Tables give the first ionisation energy of vanadium as 6.75 eV.

In the gas phase, chromium has a first ionisation energy of 6.77 eV as a free atom.